Crystal & Symmetry & Case & Theory & Result & experiment \\
\hline
Hf2C & Fd-3m, #227 & spin-unpolarized & r2SCAN & volumetric mass density 12.41 g/cm³; cohesive energy E_c 7.55 eV atom⁻¹; density of states at the Fermi energy 0.309 per eV per atom & - \\
NbAlSr2O6 & P4/mmm, #123 & +2% strain along [001], no Poisson relaxation & HSE06 & mean distance to the closest neighbouring atom 2.090 Å; shortest Nb–X distance (X in the first shell) 1.960 Å; distance from niobium to the furthest atom in its first coordination sphere 1.964 Å & - \\
YLa4S7 & Cm, #8 & - & r2SCAN+rVV10 & electronic DOS at the Fermi energy 0.14 per eV per atom & - \\
weberite FeNiNa2F7 & - & - & r2SCAN+U & atomic volume 12.5 A^3/atom & FeNiNa2F7 (Imm2): volume = 12.67 Å³/atom (diffraction) \\